DFT results

optB86b-vdW gives Zr2Sn [I4/mcm] a formation enthalpy of -0.47 eV/atom.
r²SCAN+rVV10 predicts that BaAgBiTe3 [P21/m] has a mean atomic volume of 34.1 Å^3/atom.
r²SCAN shifted to the HSE06 gap gives SrBiVO5 [P-1] a direct absorption edge (α = 1 μm⁻¹) of 4.21 eV, a calculated absorption onset relative to the band gap of 0.18 eV, a direct absorption edge (α = 10 μm⁻¹) of 4.46 eV, an absorption coefficient at 589 nm from direct transitions of 0.00 per μm and a limiting efficiency of a 0.5-micrometre-thick solar cell based on the direct absorption spectrum of 0.0 %.
GLLB-SC gives Ag2MgGeO4 [I-4] a calculated minimum direct gap minus fundamental gap from GLLB-SC of 0.19 eV.
DFT (r2SCAN) gives Cs3RbO4 [C2] a total (electronic + ionic) dielectric constant of 8.0.
HISS gives CoPd8 [I4/mmm] a mean atomic volume of 14.8 Å^3/atom.
PBEsol+D3(BJ) gives LiHg2TlS4 [I-42m] a C13 of 46.75 GPa, a C33 of 61.89 GPa, a C44 of 18.63 GPa, a ν_VRH of 0.398, a longitudinal wave speed c_L in a polycrystal of 3.168 km s⁻¹ and an isotropic aggregate V_S of 1.302 km s⁻¹.
DFT (r2SCAN) predicts that NbV3W2 [Cmmm] has an unscreened intraband plasma energy of 6.53 eV, a lowest principal unscreened plasma frequency of 6.17 eV, a lowest plasmon energy of 11.41 eV, a percentage of solar radiation absorbed by an opaque slab of 35 %, a luminous transmittance of a 10 nm thick film of 17 % and a hyperbolic bandwidth of 0.00 eV.
DFT (r2SCAN) gives MgCu2Zn3 [P63/mmc] an unscreened intraband plasma energy of 7.77 eV, a lowest principal unscreened plasma frequency of 6.70 eV, a lowest plasmon energy of 12.55 eV, a plasmonic figure of merit −ε′/ε″ at 633 nm of 0.91, a percentage of solar radiation absorbed by an opaque slab of 23 % and a luminous transmittance of a 10 nm thick film of 19 %.
PBEsol+SOC gives MoSi5Ge6 [P3m1] a calculated bandgap energy of 0.00 eV.
DFT (r2SCAN) predicts that Pt2AuGe4 [C2/m] has a Drude plasma energy ħΩ_p of 5.28 eV, an rms electron group velocity at E_F of 8.18 ×10⁵ m/s, a ρ_0 × λ of 15.2 ×10⁻¹⁶ Ω m², a minimum plasma energy ħω_p of 3.67 eV, a largest intraband plasma frequency of 6.07 eV and a best-axis ρλ of 11.8 ×10⁻¹⁶ Ω m².
r²SCAN+rVV10 gives Mo3Se4S2 [P3m1] (remark: without LO-TO splitting) a highest-frequency Γ mode without LO–TO splitting of 457 cm⁻¹.
Measurements on C14H12O8S4 (P-1) at ambient pressure find a volume of 11.43 Å³/atom (100 K, diffraction). r²SCAN+D3(BJ) gives C14H12O8S4 [P-1] (P = 3 GPa) a mean atomic volume of 9.3 Å^3/atom.
DFT (r2SCAN) gives LaFe4B4 [P42/n] a smallest boron–boron separation d_min of 1.76 Å, a nearest-neighbour bond length d(Fe–B) of 2.02 Å and a nearest-neighbour bond length d(La–B) of 2.82 Å.
r²SCAN+U+rVV10 predicts that CsSrCu2Cl6 [P-1] has a nearest-neighbour bond length d(Cu–Cl) of 2.24 Å, a nearest-neighbour bond length d(Sr–Cl) of 2.87 Å and a nearest-neighbour bond length d(Cs–Cl) of 3.37 Å.
r²SCAN with HSE06 band edges predicts that Ba_i in Ba2Zr7O16 [R-3] (remark: further charges may be stable) has an unpaired electron number in the q = +2 state of 0.00 and an unpaired electron number in the q = +1 state of 1.
DFT-PBEsol predicts that CoAg2Cu2 [I4/mmm] (biaxial ε_∥ = -1%, (001) plane) has a net spin moment of 0.30 μ_B/atom.
r²SCAN+U gives Sr6BiFe(BO3)6 [R-3] an rms thermal displacement of Sr atoms parallel to c at 298 K of 0.086 Å, a root mean square atomic displacement (Sr, ⊥ c, 298 K) of 0.090 Å, an rms thermal displacement of Bi atoms parallel to c at 298 K of 0.073 Å, a root mean square atomic displacement (Bi, ⊥ c, 298 K) of 0.081 Å, an rms thermal displacement of Fe atoms parallel to c at 298 K of 0.068 Å and a root mean square atomic displacement (Fe, ⊥ c, 298 K) of 0.074 Å.
DFT (r2SCAN) gives HgPtO2 [R-3m] a Drude plasma energy ħΩ_p of 1.83 eV, an rms electron group velocity at E_F of 2.40 ×10⁵ m/s, a ρ_0 × λ of 41.0 ×10⁻¹⁶ Ω m², a minimum plasma energy ħω_p of 1.17 eV, a largest intraband plasma frequency of 2.09 eV and a best-axis ρλ of 35.5 ×10⁻¹⁶ Ω m².
DFT (r2SCAN) gives VNi2 on top of β-Ga2O3(001) an interface energy E_int of 1.47 J/m².
hybrid DFT (HSE06) predicts that WTiSn2Te8 [C2/m] has a calculated bandgap energy of 0.00 eV.
r²SCAN+rVV10 gives MgSiN2(010) grown on CaSb2O6(10-12) a work of separation (WoS) of 2.07 J/m², a minimum interfacial distance of 1.73 Å and an interfacial dipole of 0.46 eV.
hybrid DFT (HSE06) predicts that interstitial B in amorphous Ta2O5 (mean over sites) (remark: this method failed its lab check; a learned potential made the glass) has a (2+/3+) defect level above the top of the valence band of 4.21 eV, a (2+/3+) defect level below the bottom of the conduction band of 0.67 eV, a (+/2+) defect level above the top of the valence band of 4.08 eV, a (+/2+) defect level below the bottom of the conduction band of 0.80 eV, a (+/3+) defect level above the top of the valence band of 4.15 eV and a (+/3+) defect level below the bottom of the conduction band of 0.74 eV.
DFT (r2SCAN) predicts that WIr3 on top of AlN(000-1) has an interface energy E_int of 2.66 J/m².
r²SCAN+rVV10 predicts that C18H9BO3 [C2/c] has a m*_DOS (electrons) of 3.1 m0, a conduction-band effective DOS at room temperature of 1.4e+20 cm⁻³, an energy distance from the lowest conduction band to the next of 0.43 eV, a hole mass of 6.0 m0, a valence band DOS mass of 7.4 m0 and an effective density of states for holes at room temperature of 5e+20 cm⁻³.
DFT (r2SCAN) gives CaYIr2Al [Imm2] (remark: metallic, and in good metals electrons carry most of the heat) a B/G ratio of 2.49, a v_l of 4.46 km s⁻¹, a transverse acoustic velocity of 2.28 km s⁻¹, a v_m of 2.55 km s⁻¹, a Debye temperature of 279 K and a theoretical minimum κ_L of 0.68 W/m·K.
DFT (r2SCAN) predicts that SrPd2Sn3 [C2/m] has a formation enthalpy of -0.59 eV/atom.
r²SCAN with HSE06 band edges gives La on Ca's site in SrCaSn [Pnma] a (0/+) defect level above the top of the valence band of 0.66 eV and a (0/+) defect level below the bottom of the conduction band of 0.01 eV.
DFT (r2SCAN) predicts that BaAcBiO4 [Imma] has an energy above the hull (EAH) of 128 meV/atom, a cohesive energy of 5.25 eV/atom, a volumetric mass density of 7.25 g cm⁻³ and a ΔH_f (incl. SOC) of -2.433 eV/atom.
r²SCAN+rVV10 gives Pt(001) on tetragonal zirconia-structured HfO2(001) an interfacial distance of 1.84 Å.
hybrid DFT (HSE06) gives interstitial As in Ga4As3P [P-43m] a (0/+) defect level above the top of the valence band of 0.81 eV, a (0/+) defect level below the bottom of the conduction band of 0.86 eV, a (-/0) defect level above the top of the valence band of 1.07 eV and a (-/0) defect level below the bottom of the conduction band of 0.60 eV.
DFT (r2SCAN) predicts that Tb2HfS5 [Pnma] has a C44 of 56.6 GPa, a C55 of 51.9 GPa and a C66 of 53.1 GPa.